formula  symmetry  case  functional  result  expt.
Ba2SrCaSb2O  Immm  -  r2SCAN+rVV10  O NQCC (absolute value) 1.55 MHz; highest O NQR frequency 0.459 MHz  -
monoclinic ordered GeSe0.5S0.5  #11  T = 600 K  r2SCAN+rVV10  median vg of heat-carrying phonons along the κ_max direction 1.7 km s⁻¹; median τ of heat-carrying phonons along the κ_max direction 4.9 ps  -
trigonal AlGeTe3  #162  -  r2SCAN+rVV10  G-modulus 17 GPa; modulus of elasticity 42 GPa  -
melilite-type Ba2FeGe2O7  -  (1 1 0) facet, Ba-terminated, with 2 O beneath and, on the other side, GeO-terminated, with 2 O beneath  r2SCAN+U  average surface energy of the two slab faces 0.90 J/m²; energy of the lowest unoccupied surface state below the CBM 0.51 eV; mean tensile surface stress τ (in-plane average) -0.1 N/m  -
NaLi(NO3)2  C2/c  -  r2SCAN shifted to the HSE06 gap  RI (long-wavelength limit) 1.60; electronic contribution to the dielectric constant 2.56; refractive index at 589 nm 1.62; long-wavelength refractive-index anisotropy 0.342; birefringence value (Δn) at λ = 589 nm 0.366; Abbe coefficient 38  -
rhombohedral perovskite LAO  -  shear strain of +1.2% between the [1-100] and [11-20] directions  r2SCAN0  calculated min. direct gap 6.391 eV  unstrained LaAlO3 (R-3c): band gap 5.6 eV (single crystal, optical measurement)
wilkmanite (trinickel tetraselenide)  -  (0 0 1) facet, Se-terminated, with Ni beneath  r²SCAN  surface energy γ 0.29 J/m²  -
monoclinic Ca11Fe2N10  #8  (0 1 0) facet  r²SCAN  VBM depth below vacuum 1.96 eV  -
AcTh2GeN5  I4/mcm  -  r²SCAN  EFG tensor eigenvalue Vzz for Ge -4.16 ×10²¹ V/m²; η of the EFG at Ge 0.00; Ge NQCC (absolute value) 19.7 MHz; highest Ge NQR frequency 3.28 MHz  -
MnNi2Ga2  P-3m1  -  r²SCAN  Ni NQCC (absolute value) 2.36 MHz; highest Ni NQR frequency 1.18 MHz; EFG tensor eigenvalue Vzz for Ga -7.03 ×10²¹ V/m²; η of the EFG at Ga 0.00; Ga NQCC (absolute value) 29.1 MHz; highest Ga NQR frequency 14.5 MHz  -
rhombohedral MgAl2Te4  #166  temperature: 300  r2SCAN+rVV10  κL,c(300 K) from DFT (r2SCAN) + phonon BTE 1.35 W m-1 K-1  -
Ba3SnTeS4  Cmcm  holes  r2SCAN + SOC  highest power factor normalised by the relaxation time at room temperature 14 ×10¹⁰ W/(m K² s); highest power factor normalised by the relaxation time at 600 K 23 ×10¹⁰ W/(m K² s); highest power factor normalised by the relaxation time at 900 K 26 ×10¹⁰ W/(m K² s)  -
α-NbO2  I41/a  -  revPBE  P-wave velocity 7.27 km s⁻¹; transverse elastic wave velocity 3.72 km s⁻¹; Debye temperature 538 K  longitudinal speed of sound 7.832 km/s (tetragonal, 296 K, Hill average from single-crystal constants, ultrasonic pulse), transverse speed of sound 4.069 km/s (tetragonal, 298 K, Hill average from single-crystal constants, ultrasonic pulse), Debye temperature 596 K (low-temperature phase (distorted rutile), from elastic constants)
LaMn2Si2C  P4/mmm  -  r²SCAN  G-modulus 89.7 GPa; modulus of elasticity 212 GPa; Poisson ratio 0.18; crystal density 5.80 g/cm3; bulk modulus (K) 112 GPa; AU 0.01  -
trigonal CsBiMgI6  #149  -  r2SCAN+rVV10  calculated energy gap 3.22 eV  -
tetragonal SrNi2GeAs  #107  -  r²SCAN  R(450 nm) 37 %; R(550 nm) 49 %; R(633 nm) 50 %; R(650 nm) 49 %  -